Calculated properties

Mg₂SbN [P6₃/mmc] by DFT-r2SCAN -> interband ε2 (3 eV) 5.3, interband ε2 (5 eV) 8.7
wurtzite GaN, migration of the chlorine interstitial, charge state -1 by DFT-r2SCAN -> migration barrier (within the (0 0 1) plane) 1.16 eV, upper bound on the migration barrier (in all three dimensions) 1.52 eV
ZrSe₃ [Cmcm] by r2SCAN + SOC (remark: The undoped crystal's own electrons and holes change the coefficient by 10 μV/K or more up to 10¹⁹ per cm³ at 600 K and up to 10²⁰ at 900 K, and the second set's often at heavier doping and lower temperature too. Those values, of which some even have their sign reversed, hang on the gap, and on giving electrons and holes the same relaxation time. r2SCAN usually makes a gap too narrow) -> undoped carriers of each sign (300 K) 1.7e+15 per cm³, undoped carriers of each sign (600 K) 8.5e+17 per cm³, undoped carriers of each sign (900 K) 8.8e+18 per cm³
GaCrGeS₅ [P1̄] by r2SCAN+rVV10 (remark: the magnetic order is undecided) -> largest atomic moment 2.72 μB, magnetisation 0.21 T, lead of parallel spins over the best other order -1 meV per magnetic atom
Na₂Cd₂OsO₆ [C2/m] by DFT-HSE06 -> calculated least direct gap 1.20 eV
SnC₅Si₂ [I4̄] by DFT-HSE06 (remark: doubtful: it includes the strain energy of another functional's geometry) -> energy of formation 0.52 eV/atom
Y2CoRhB2N2 [P-4m2] by DFT-r2SCAN -> bulk modulus 206 GPa
ZrPd7Al2 [I4/mmm] by DFT-r2SCAN -> interband ε2 (0.5 eV) 25, interband ε2 (0.75 eV) 22, interband ε2 (1 eV) 26, interband ε2 (1.25 eV) 19, interband ε2 (1.5 eV) 41, interband ε2 (2 eV) 32
GaAl₇N₈ [Cm], silicon-on-aluminum substitution, site 4b at 0.25 0.25 0.5 by r2SCAN with HSE06 band edges (remark: further charges may be stable) -> unpaired electrons (charge +1) 0.00, unpaired electrons (charge 0) 1
TaPt₂ deposited on SiGe(110) by DFT-r2SCAN -> interface energy 0.37 J/m²
Mg₂Ga (101̄0) surface [P6̄2c], terminated by Mg over Mg and 2 Ga by DFT-r2SCAN -> surface energy 0.77 J/m2
CdTi2Mo [P4/mmm] by RPA@r2SCAN -> energy of formation -0.10 eV/atom
Cu₈Au(BC₄N₄)₇(CN)₄ [P4̄2m] by DFT-r2SCAN -> density 2.12 g/cm³, energy above competing phases 512 meV/atom, cohesive energy 5.67 eV/atom
C18H24N2O10S2 [P-1] by DFT-HSE06 -> calculated least direct gap 3.95 eV, calculated band gap with spin-orbit coupling 3.95 eV
MoRuCo [P63/mmc] by DFT (LDA) (remark: doubtful: the average over energy may be far from the value at the Fermi level itself, and can even change the other way) -> density of states within about 0.4 eV of the Fermi level 0.741 states/eV per atom
FeNi2Te4 [C2/m], +0.5% biaxial strain in the (100) plane by DFT-PBEsol -> density of states within about 0.2 eV of the Fermi level 0.811 states/eV per atom, spin polarisation near the Fermi level -11.73 %, largest spin moment on one atom 0.462 μB, energy relative to the unstrained cell 0.438 meV/atom, mean in-plane stress, positive in tension 0.738 GPa
PbMg₄Zn₁₄Sn₃Te₂O₃₂ [C2], start: r²SCAN by GW (G0W0 from r2SCAN) -> calculated band gap 3.58 eV
beta-NaFeO2-type MgSiN₂, +1.6% uniaxial strain along [001], other dimensions held by DFT-r2SCAN -> mean electron mass 0.36 m_e
alpha-quartz SiO2 [P3221], P on Si's site next to a vacancy of O by DFT-HSE06 (remark: the host may rearrange around P_Si–v_O(+2)) -> net spin moment (charge +2) 1 μB
C₆H₈O₃ [P2₁/c] by r2SCAN+rVV10 -> volume 8.1 Å³/atom; vs measured: volume 8.67 Å³/atom (100 K, diffraction)
Li₃FeO₂F₂ [P2/c] by r2SCAN+U shifted to the HSE06 gap -> onset of direct absorption at 1 per μm 3.69 eV, calculated onset above band gap 0.08 eV, onset of direct absorption at 10 per μm 4.50 eV, direct absorption at 589 nm 0.00 per μm, efficiency of an ideal solar cell 0.5 μm thick by direct absorption 0.4 %
RhSb₃ [Im3̄] by DFT-HSE06 -> calculated band gap 0.19 eV
HfAs₂O₇ [P2₁/c] by DFT-HSE06 -> calculated band gap 6.25 eV
Gd₃CoSn [Pm3̄m] by PET-OMat-S (machine-learned potential) -> bulk modulus 57 GPa